At the r2SCAN+rVV10 level, monoclinic Ba2Zn2As3 (C2/m, no. 12) shows an atomic volume of 26.2 Å³ per atom.

According to MACE-MPA-0 (machine-learned potential), orthorhombic ScAlTa2O8 (Imm2, no. 44) has an atomic volume of 11.4 Å³ per atom.

At the r2SCAN+rVV10 level, monoclinic CsTl2TiBr8 (P2/m, no. 10) shows an atomic volume of 31.9 Å³ per atom.

According to PBEsol+U, tetragonal LaOF (P4/nmm) has an atomic volume of 15.7 Å³ per atom. In experiments on it, the volume is 16.32 Å³/atom (diffraction).

At the PBEsol level, rhombohedral ordered Ge0.375Sn0.625 (R3m, no. 160) shows an atomic volume of 30.4 Å³ per atom.

At the PBEsol level, trigonal ordered AgAl0.5Ga0.5O2 (P-3m1, no. 164) (3/3 superlattice) shows an atomic volume of 11.4 Å³ per atom.

At the r2SCAN+rVV10 level, orthorhombic InSbSe3 (Pnma, no. 62) shows an atomic volume of 27.1 Å³ per atom.

According to r2SCAN, Rh4CuAl5 (P4/mmm) (+2.4% biaxial strain in the (001) plane) has an atomic volume of 13.5 Å³ per atom.